According to r²SCAN, WOBr<sub>3</sub> (No. 12) has a static relative permittivity of 64.9. At the LDA level, Sc2ZrO5 (P-1) shows an atomic volume of 11.2 Å³/atom. At the PBE level, Cr<sub>3</sub>CN<sub>2</sub> (No. 166) shows a formation energy per atom of -0.33 eV atom⁻¹. At the RPBE level, Si-I shows a theoretical max. energy gap near E<sub>F</sub> of 0.742 eV and a theoretical HOMO-LUMO gap of 0.742 eV. When it is measured, the band gap is 1.1 eV (bulk). According to HSE06, LiAgC<sub>2</sub>O<sub>6</sub> (No. 2) has a theoretical lowest direct bandgap of 1.73 eV. At the r2SCAN+rVV10 level, rock salt CaS (No. 225) (uniaxially strained by -1% along [001]) shows an atomic volume of 22.7 Å³/atom. Measurements on unstrained CaS (Fm-3m) find a volume of 23.03 Å³/atom (diffraction). According to r²SCAN, Nb<sub>4</sub>Hg<sub>2</sub>O<sub>5</sub> (No. 123) has a net magnetic moment μ of 0.00 μB/atom. According to r2SCAN+rVV10, ThHfZr2N4 (R3m) has a formation energy per atom of -1.95 eV atom⁻¹. At the PBE level, W2B (I4/mcm) shows a density ρ of 16.86 g/cm³, a ΔE vs. competing phases of -15 meV/atom, a cohesion energy of 7.94 eV atom⁻¹ and a Fermi-level density of states of 0.60 per eV per atom. Experiment gives W2B (I4/mcm) a density of 17.09 g/cm³ (tetragonal, theoretical (X-ray) density). At the r²SCAN level, LaPaPd2Si6 (P4mm) shows a theoretical E<sub>gap</sub> of 0.00 eV. According to r²SCAN, ordered In<sub>0.5</sub>Al<sub>0.5</sub>Sb (No. 122) has a net magnetic moment μ of 0.00 μB/atom. According to HSE06@PBE, In2GaAlO6 (R3) (+2% uniaxial strain along [0001], other dimensions held) has a theoretical E<sub>gap</sub> of 3.70 eV. According to PBE, PtV<sub>3</sub> (No. 225) has a net magnetic moment μ of 0.00 μB/atom. At the HSE06 level, CdSiN<sub>2</sub> (No. 26) shows an atomic volume of 11.8 Å³/atom. At the r2SCAN+rVV10, harmonic level, vacancy-ordered double perovskite PtK<sub>2</sub>Br<sub>6</sub> shows a lowest zone-center optical phonon frequency from r2SCAN (imaginary modes shown as negative) of -27 cm⁻¹, a highest q = 0 phonon frequency from the analytic part of the r2SCAN dynamical matrix of 239 cm⁻¹, a lowest cell-doubling phonon frequency (r2SCAN, negative if imaginary) of -26 cm⁻¹, a largest imaginary phonon frequency (r2SCAN, given as negative, 0 if none) of -27 cm⁻¹ and a phonon cutoff frequency from r2SCAN of 245 cm⁻¹. In the lab, it shows a highest zone-centre phonon of 251 cm⁻¹ (cubic, powder, infrared and INS). According to PBEsol, half-Heusler LuPtSb (F-43m) has a G<sub>H</sub> of 55.02 GPa, an aggregate Young's modulus Y (VRH) of 142.5 GPa, an elastic stiffness coefficient c<sub>11</sub> of 181.6 GPa, an elastic stiffness coefficient c<sub>12</sub> of 83.00 GPa, an elastic stiffness coefficient c<sub>44</sub> of 59.20 GPa and a Poisson's ratio (Hill) of 0.295.